Simulation summary

K2NiF4-type calcium orthogermanate, lithium dopant on a calcium site (Li_Ca)
functional: r2SCAN with HSE06 band edges
N_unpaired (q = +1): 0.00
N_unpaired (q = 0): 1
N_unpaired (q = -1): 0.00

SnPb5S2Te4 (Cm)
functional: HISS+SOC
theoretical electronic band gap: 0.56 eV

LaHI2 (P63/mmc)
functional: HSE06+D3
theoretical direct band gap: 3.93 eV
ρ: 5.82 g/cc
E_compound − E_competing phases: -68 meV atom⁻¹

BaMgZn (P21/c)
functional: r²SCAN
average volume of barium atoms by Bader partitioning: 32.8 Å3
average volume of magnesium atoms by Bader partitioning: 19.3 Å3
average volume of zinc atoms by Bader partitioning: 42.2 Å3

K2TaTe3O12 (R-3m)
functional: r²SCAN
resistivity–mean free path product along the worst axis: 58.4 ×10⁻¹⁶ Ω m²

CaY2Rh2 (P4/mbm)
functional: r²SCAN
mean net atomic charge of Ca from Bader analysis: 1.14 e
mean net atomic charge of Y from Bader analysis: 1.52 e
mean net atomic charge of Rh from Bader analysis: -2.09 e

CdI2-type vanadium(II) chloride (P-3m1)
functional: r2SCAN+U+rVV10
incompressibility: 25 GPa
expt.: bulk modulus = 22.5 GPa

C17H18Br2N2O (C2/c)
functional: r2SCAN+rVV10
average volume of carbon atoms by Bader partitioning: 9.6 Å3
average volume of hydrogen atoms by Bader partitioning: 6.3 Å3
average volume of oxygen atoms by Bader partitioning: 17.1 Å3
average volume of nitrogen atoms by Bader partitioning: 11.2 Å3
average volume of bromine atoms by Bader partitioning: 34.1 Å3

SOCl2 (thionyl chloride) (P2_1/c), at 1 GPa
functional: HSE06+D3(BJ)
theoretical minimum direct band gap: 4.706 eV

fcc Ag(111)/tetragonal Hf5Te4(110)
functional: r2SCAN+rVV10
work of separation (WoS): 1.30 J m-2
shortest interfacial contact distance: 2.89 Å
work function difference (Ag minus Hf5Te4): 1.04 eV

InCrTe3 (P2_1/m)
functional: r2SCAN+rVV10
Te 5s-band center vs. E_F (occupied states): -11.16 eV
n(Te 5p) per atom summed over filled states: 4.4
Te 5p-band center vs. E_F (occupied states): -2.65 eV

Ta1.5Ti1.5Ge (I-4), chemically disordered alloy
functional: r²SCAN
enthalpy of mixing: -17.4 meV atom⁻¹
symmetric Margules parameter W: -0.093 eV per shared site
net magnetic spin moment μ_spin: 0.00 μB/atom
ρ: 10.19 g/cc
relative volume deviation from Vegard's law: -0.4 %

Cr5B3 (I4/mcm)
functional: r²SCAN
incompressibility: 311 GPa

In2TlAl2Sb5 (Imm2), at 3 GPa
functional: r²SCAN
minimum optical phonon frequency ω_min at the Γ point (imaginary modes negative): 19.14 cm⁻¹

Rb2Li5B7O14 (Ama2)
functional: r²SCAN
V/N: 10.9 Å³/atom
expt.: volume = 10.79 Å³/atom (296 K, diffraction)

Sr3VN3 (Cmcm)
functional: r²SCAN
single-axis rms displacement u_rms (Sr, 0 K): 0.042 Å
single-axis rms displacement u_rms (V, 0 K): 0.039 Å
single-axis rms displacement u_rms (N, 0 K): 0.063 Å

CdAl4As2P2S (Pm)
functional: GGA-PBEsol
theoretical electronic band gap: 1.29 eV

TiMo5IrAg (Pmm2)
functional: rev-vdW-DF2
average DOS within approximately ±0.2 eV of the Fermi level: 1.077 states/eV per atom

Ca4TiSiO8 (Cmmm)
functional: WC
remark: doubtful: it includes the strain energy of another functional's geometry
formation enthalpy: -3.09 eV atom⁻¹

RbNpSnTe3 (P2_1/m), Np-237 Mossbauer data
functional: r2SCAN+rVV10
δ(Np) relative to NpAl2: 24 mm/s

BaY2CuO5 (Pnma)
functional: r²SCAN
single-axis rms displacement u_rms (Ba, 298 K): 0.085 Å
single-axis rms displacement u_rms (Y, 298 K): 0.062 Å
single-axis rms displacement u_rms (Cu, 298 K): 0.068 Å
single-axis rms displacement u_rms (O, 298 K): 0.083 Å

TaMn4Ni15 (P4/mmm)
functional: r²SCAN
on-site magnetic moment m_Ta: -0.06 Bohr magnetons

Sr5MgSe6 (C2/m)
functional: GGA-PBEsol
remark: doubtful
electron effective mass: 0.39 m₀

Sc2NiSn6 (Cmmm)
functional: r²SCAN
DOS at E_F with SOC: 0.32 per eV per atom

CsCl-type ruthenium monosilicide
functional: r²SCAN
incompressibility: 281 GPa

HfSn(BO3)2 (R-3)
functional: r²SCAN
effective mass of electrons in the (001) plane: 1.1 m₀
electron effective mass along the c axis: 1.1 m₀

interface between Zn(0001) and LaGaO3(120)
functional: r2SCAN+rVV10
interlayer distance at the interface: 1.98 Å

FeCr(PO4)2 (R3)
functional: r2SCAN+U
C15: -0.7 GPa

Ta2NbWB4 (Amm2)
functional: r²SCAN
absolute value of the nuclear quadrupole coupling constant of niobium: 21.8 MHz
position of the highest-frequency peak in the niobium NQR spectrum: 3.53 MHz
electric field gradient (EFG) V_zz at tungsten nuclei: 10.8 ×10²¹ V/m²
asymmetry parameter η of the W EFG tensor: 0.25

Sc2O3 (R-3c), electrons
functional: r2SCAN + spin-orbit coupling
Seebeck coefficient at 600 K and a carrier concentration of 1e+18 cm⁻³: -837 uV/K
Seebeck coefficient at 600 K and a carrier concentration of 1e+19 cm⁻³: -639 uV/K
Seebeck coefficient at 600 K and a carrier concentration of 1e+20 cm⁻³: -441 uV/K
Seebeck coefficient at 600 K and a carrier concentration of 1e+21 cm⁻³: -246 uV/K

RuRhGaGe (F-43m), same cell size and shape as RuCoGaGe
functional: MS2
average DOS within approximately ±0.2 eV of the Fermi level: 0.207 states/eV per atom
mean magnitude of the group velocity on the Fermi surface: 3.971 10⁵ m/s

La3BiSe6 (010) (Cmc2_1), terminated by 3 Se over Bi, from the bulk band edges
functional: r2SCAN+rVV10
surface ionisation energy: 6.19 eV